Computed values

Q: What does DFT-PBE give for La₂O₂(SO₄) (#15)?
A: The longitudinal acoustic velocity (v_L) is 5.27 km/s, the shear wave velocity is 2.61 km/s and the Debye temperature is 359 K.
Experiment gives it a Debye temperature of 360 K (powder, calorimetric, common value for Y, La, Eu compounds, ±50 K).

Q: What does revPBE give for rock-salt NbC (Fm-3m)?
A: The longitudinal acoustic velocity (v_L) is 8.56 km/s, the shear wave velocity is 5.12 km/s and the Debye temperature is 746 K.
As measured, it has a Debye temperature of 637 K (NaCl type, 298 K, diffraction, X-ray Debye-Waller factors).

Task: estimate the BLYP result for LuCoC₂ (#38).
Answer: longitudinal acoustic velocity (v_L) 5.52 km/s, shear wave velocity 3.10 km/s and Debye temperature 444 K
As measured, LuCoC2 (Amm2) has a Debye temperature of 444 K (orthorhombic CeNiC2-type, calorimetric, low temperature specific heat).

Task: estimate the optB86b-vdW result for half-Heusler NbFeSb.
Answer: longitudinal acoustic velocity (v_L) 5.74 km/s, shear wave velocity 3.09 km/s and Debye temperature 395 K
In experiments on it, the Debye temperature is 375 K (polycrystal, calorimetric, C/T vs T² fit below 11 K).

Task: estimate the r²SCAN+rVV10 result for amorphous silicon boron calcium oxynitride (B/(Si+B+Ca) = 0.21, Ca/(Si+B+Ca) = 0.21, N/(N+O) = 0.29) (remark: a learned potential made the glass).
Answer: longitudinal sound speed c_L 6.72 km/s and shear wave velocity 3.68 km/s

Task: estimate the LAK result for A15 V3Ga (Pm-3n).
Answer: longitudinal acoustic velocity (v_L) 6.04 km/s, shear wave velocity 3.51 km/s and Debye temperature 472 K
Measurements on it find a Debye temperature of 310 K (calorimetric, 0 K value, argon-quenched from 1250 °C).

Q: What does rev-vdW-DF2 give for TmNi₂B₂C (#139)?
A: The longitudinal acoustic velocity (v_L) is 5.95 km/s, the shear wave velocity is 3.01 km/s and the Debye temperature is 452 K.
Measurements on TmNi2B2C (phase not stated) find a Debye temperature of 320 K (1.5 to 400 K, calorimetric, specific heat).

Q: What does r²SCAN+rVV10 give for amorphous silicon magnesium boron oxynitride (Mg/(Si+Mg+B) = 0.39, B/(Si+Mg+B) = 0.08, N/(N+O) = 0.15) (remark: a learned potential made the glass)?
A: The longitudinal sound speed c_L is 6.80 km/s and the shear wave velocity is 3.82 km/s.